Crystal & Symmetry & Case & Theory & Result & expt. \\
\hline
hexagonal NbHfCS & #187 & - & r2SCAN & E$_{hull}$ 6 meV atom⁻¹; cohesive energy E$_c$ 7.06 eV per atom; density of states at the Fermi level 0.33 per eV per atom; band-structure Sommerfeld coefficient γ$_{band}$ 3.08 mJ/(mol K²); ρ 9.18 g/cm3; formation energy with SOC -1.216 eV per atom & - \\
NiO & Fm-3m & - & r²SCAN+U & 300 K volume 9.27 A^3/atom; density ρ at room temperature 6.69 g/cm3; bulk modulus without zero-point or thermal effects 213 GPa; 0 K bulk modulus 206 GPa; 300 K bulk modulus 203 GPa; C$_p$(300 K) 41.0 J/(mol K) & volume 9.12 Å³/atom (diffraction), density 6.809 g/cm³ (bunsenite, X-ray density), bulk modulus 170.4 GPa (rhombohedrally distorted rock salt, single crystal, single-crystal x-ray diffraction under pressure), heat capacity 44.3 J/(mol K) (298 K) \\
(10$\bar{1}$1)-oriented rhombohedral Pd$_3$S$_2$ surface & #155 & 4.4-Å-thick slab & PBEsol+DMFT & γ 5.815 mJ/(mol K²) & - \\
rhombohedral Ag$_3$Rb$_3$P$_2$ & #166 & - & r²SCAN+rVV10 & Cv (T = 50 K) 105.6 J/(mol K); Cv (T = 100 K) 152.8 J/(mol K); Cv (T = 200 K) 183.2 J/(mol K); Cv (T = 298 K) 191.2 J/(mol K); Cv (T = 600 K) 197.6 J/(mol K); Cv (T = 1000 K) 198.4 J/(mol K) & - \\